- NaCl (rock-salt, Fm-3m, 8 atoms per cell, extrapolated to 0 K): cell volume V (experimental) 173.7 Å³
- UB2Ru3 (P6/mmm, 6 atoms per cell, diffraction): cell volume V (experimental) 76.87 Å³
- Er2O2S (La2O3 type, P-3m1, Z = 1): cell volume V (experimental) 80.22 Å³
- Na3Hg2 (P42/mnm, Z = 4, diffraction): cell volume V (experimental) 566.2 Å³
- C18H16CoN6O2S2 (P-1, 45 atoms per cell, 173 K, diffraction): cell volume V (experimental) 479.6 Å³
- NaTlO2 (CsCl2I type, R-3m, hexagonal axes, Z = 3): cell volume V (experimental) 160.7 Å³
- Na3B6PO13 (Pnma, 92 atoms per cell, diffraction): cell volume V (experimental) 1023 Å³
- MgMnGe (P4/nmm, 6 atoms per cell, diffraction): cell volume V (experimental) 103.3 Å³
- KUCrO6 (P21/c, 36 atoms per cell, 293 K, diffraction): cell volume V (experimental) 550.5 Å³
- NaSr3Be3B3O9F4 (R3m, hexagonal axes, 69 atoms per cell, single crystal): cell volume V (experimental) 785.3 Å³
- K5SnAs3 (P21/c, 36 atoms per cell, 293 K, diffraction): cell volume V (experimental) 1163 Å³
- Cu2H3ClO3 (Pnma, Z = 4, diffraction): cell volume V (experimental) 377.2 Å³